formula	symmetry	method	remark	result
Rb5Bi2Sb2	C2/m	r²SCAN+rVV10	-	bulk modulus B0 15 GPa
hexagonal MnSb(10-10)/tetragonal PtS(101)	-	r²SCAN+rVV10	-	smallest cross-interface atomic separation 2.34 Å; interfacial dipole -0.559 eV
scandium gold indium carbide (Sc4AuInC2)	P-6m2	r²SCAN	-	centre of gravity of the occupied In 5p states with respect to the Fermi energy -1.90 eV; C 2p orbital occupancy per atom 3.5; centre of gravity of the occupied C 2p states with respect to the Fermi energy -2.17 eV
BaNb3O7N	Cm	r²SCAN shifted to the HSE06 gap	-	nb(589 nm) 2.18; n at 589 nm along the indicatrix axis 39° from the crystallographic c axis 2.26; RI at 589 nm (vibration direction 40° from a) 2.32
gadolinium oxycarbonate	Cmcm	an estimate of Ce³⁺'s light (PBEsol ΔSCF and a learned potential's force constants, scaled to measurement)	-	estimated Ce³⁺ 5d→4f emission energy 3.09 eV
cubic V3Ge(100)/rock-salt CdO(100)	-	r²SCAN+rVV10	this method failed a lab check: work of separation	work of separation per unit area 2.80 J/m²
AuNiO2	R-3m	GGA-PBEsol	-	cell volume per atom 11 Å3/atom
lanthanum lutetium selenide (La2LuSe3)	P-3m1	r²SCAN, intrinsic part, bands filled at 300 K	-	r²SCAN intrinsic SHC for a spin current polarized along its flow direction 26 ħ/e S/cm; r2SCAN SHC -43 ħ/e S/cm